Within r2SCAN, LaSc3(BO3)4 [C2/c] (at 300 K) is found to have a median free path (heat carriers) of 6.6 nm, a median speed (heat carriers) of 2.3 km/s and a median lifetime (heat carriers) of 2.9 ps.
Within r2SCAN, a neutral nitrogen vacancy in CaCN2 (calcium carbodiimide) [R-3m, rhombohedral] (N-rich) is found to have a unrelaxed formation energy of 4.23 eV and a change of net moment of 1 μB.
manganese ruthenium germanide (MnRu4Ge3) [I4/mmm, tetragonal] was studied in vdW-DF-C09, where its magnetic moment equals 0.0 μB/atom.
CrGeS3 [R-3, rhombohedral] was studied in r2SCAN+rVV10, where its elastic constant (C15) equals -5.1 GPa.
MnCo2 [I4/mmm] was studied in r2SCAN, where its unscreened plasma energy of free electrons equals 5.39 eV, its least unscreened plasma energy over polarisations equals 5.21 eV, its lowest plasmon equals 15.76 eV, its plasmonic quality −ε1/ε2 at 633 nm equals 0.12, its sunlight absorbed by an opaque piece equals 40 % and its daylight through a 10 nm film equals 24 %.
the Mg-Pt compound MgPt5 [Cmmm, orthorhombic] (+1.5% uniaxial strain along [100]) was studied in HSE06, where its lowest optical phonon at the zone centre (negative if imaginary) equals 88.73 cm⁻¹.
Within r2SCAN+rVV10, Fd-3m ZnGa2O4(110) on F-43m InP(110) is found to have a work of separation of 1.22 J/m², a shortest distance across of 2.20 Å and an interface dipole of 0.559 eV.
Within r2SCAN, the V-Mn-Fe-Ga compound VMnFeGa [P4_222, tetragonal] (remark: doubtful: the cell isn't fully relaxed) is found to have a magnetic moment of 1.0 μB/atom. In the lab, VMnFeGa (alloy, disordered L2_1-type Heusler, Fe/Mn mixed 50:50, Fm-3m) shows a saturation moment per atom of 0.23 μB (5 K, isothermal magnetization).